compound	space group	system	functional	remark	result	measured
Ba9Sr11O20	P4/mmm	-	r²SCAN	-	ρ_calc 5.46 g/cm³; formation energy ΔEcp relative to the most competing phases 27 meV/atom; energy of cohesion 5.22 eV per atom	-
IrMn	Cmmm	-	LDA	not the ground state; doubtful: it includes the strain energy of another functional's geometry	formation energy 0.32 eV per atom	-
Eu2PBr2	#164	-	r²SCAN	the magnetic order is undecided	maximum local magnetic moment 6.57 μB; volume magnetization μ0M 0.96 T; unsigned degree of spin polarisation at EF 100 %; energy of the lowest non-ferromagnetic order relative to the ferromagnetic state 0.0 meV per magnetic atom	-
HgCdO2	C2/m	-	HSE06+D3	-	volume 15.1 Å^3/atom	volume = 15.04 Å³/atom (diffraction)
Cd3TeSe2I4	Pm	-	HSE06	-	calculated direct band gap 1.68 eV; ρ_calc 4.02 g/cm³; formation energy ΔEcp relative to the most competing phases 30 meV/atom	-
Bi6Li5	#71	-	linear response in PBEsol	-	EPC constant λ 0.75	-
Ru3P2	P-3m1	-	r²SCAN	-	formation energy -0.55 eV per atom	-
V2Ti3Ge3	#193	[0001] axis strained uniaxially by +1.6%	PBE	-	average DOS within approximately ±0.4 eV of the Fermi level 0.782 states/eV per atom; strain energy 3.524 meV/atom; uniaxial stress σ (positive in tension) 4.662 GPa	-